DFT results

With r²SCAN+rVV10, we obtain for hexagonal Al2HfSe5 (P6_3mc) a calculated VBM–CBM gap of 0.9 eV.

With HSE06+D3, we obtain for rhombohedral ZrTiSnS6 (R-3) (R-3 atomic arrangement with 0% mixed pairs) a calculated VBM–CBM gap of 1.3 eV.

Calculations on LaAu2Al4Ge (P4/nmm) with DFT (r2SCAN) yield a calculated VBM–CBM gap of 0.0 eV.

With DFT (PBEsol), we obtain for tetragonal HfSnO4 (I-4m2) ((110) plane strained biaxially by +1.6%) a calculated VBM–CBM gap of 3.0 eV.

With hybrid DFT (HSE06), we obtain for trigonal Hf5TaAlC3 (P3m1) a calculated VBM–CBM gap of 0.0 eV.

With hybrid DFT (HSE06), we obtain for hexagonal BaPtO3 (barium platinate) (P6_3cm) a calculated VBM–CBM gap of 3.7 eV.

Calculations on tetragonal ordered CuSe0.5S0.5 (I-42d) with hybrid DFT (HSE06) yield a calculated VBM–CBM gap of 0.0 eV.

Experiment gives Cd3As2 (I41/acd) an optical gap of 0.2 eV (5 K, infrared reflectivity). Calculations on α″-cadmium arsenide with r²SCAN+rVV10 yield a calculated VBM–CBM gap of 0.0 eV.

Calculations on triclinic ZnCu2Al2Se6 (P1) with TM yield a calculated VBM–CBM gap of 0.0 eV.

Measurements on CuSbSe2 (Pnma) find an optical gap of 1.05 eV (orthorhombic, single crystal, solvothermally grown). Calculations on příbramite (copper antimony diselenide) with hybrid DFT (HSE06) yield a calculated VBM–CBM gap of 1.2 eV.

With hybrid DFT (HSE06), we obtain for tetragonal CaAgMgF6 (P4_2nm) a calculated VBM–CBM gap of 2.6 eV.

With hybrid DFT (HSE06), we obtain for LaAlSeS (Pm) (+1.6% biaxial strain in the (001) plane, other dimensions held) a calculated VBM–CBM gap of 0.8 eV.